formula & symmetry & system & expt. & functional & remark & result \\
\hline
orthorhombic ReBa2O5 & Pnma & - & volume 15.08 Å³/atom (diffraction) & r2SCAN & - & mean atomic volume 15.2 Å3/atom \\
YSb3Se6 & P21/c & gap: HSE06, wavelength: 1310, height: 262 & - & MPB, on r2SCAN with the gap of HSE06 & - & smallest distance between the centers of two waveguides for 1310 nm light 880 nm \\
monoclinic CsBrCl & C2/m & - & - & PET-MAD-S 1.6 (machine-learned potential) & - & max. Γ phonon freq. (computed cell) 253.4 1/cm \\
HfO2–crystalline Y interface, with 7 O/nm² at the interface & - & - & - & r2SCAN & a learned potential made the glass; this method failed its lab check & gate electrode EWF 3.232 eV \\
La4PdS7 & C2/m & - & - & r2SCAN & - & imaginary part of the interband dielectric function at 3 eV 4.3; imaginary part of the interband dielectric function at 5 eV 7.7 \\
CuNiSbS3 & P212121 & interstitial Sb & - & HSE06 & further charges may be stable & donor level (+1/0) above Ev 0.58 eV; donor level (+1/0) below Ec 0.84 eV \\
GdBi2O4Cl & P4/mmm & - & - & r2SCAN & - & square root of the c-axis mean-square displacement (MSD) of Gd at 298 K 0.088 angstrom; rms thermal displacement of Gd atoms normal to the c axis at 298 K 0.070 angstrom; square root of the c-axis mean-square displacement (MSD) of Bi at 298 K 0.077 angstrom; rms thermal displacement of Bi atoms normal to the c axis at 298 K 0.075 angstrom; square root of the c-axis mean-square displacement (MSD) of O at 298 K 0.095 angstrom; rms thermal displacement of O atoms normal to the c axis at 298 K 0.080 angstrom \\
tetragonal hafnium silicate & I4_1/amd & nearest-neighbor N(O)–B(Si) pair & - & PBE0 & B_Si–N_O(+1) has rearranged away from the named sites & transition level (+3/+1) above Ev 2.09 eV; transition level (+1/-1) above Ev 2.98 eV \\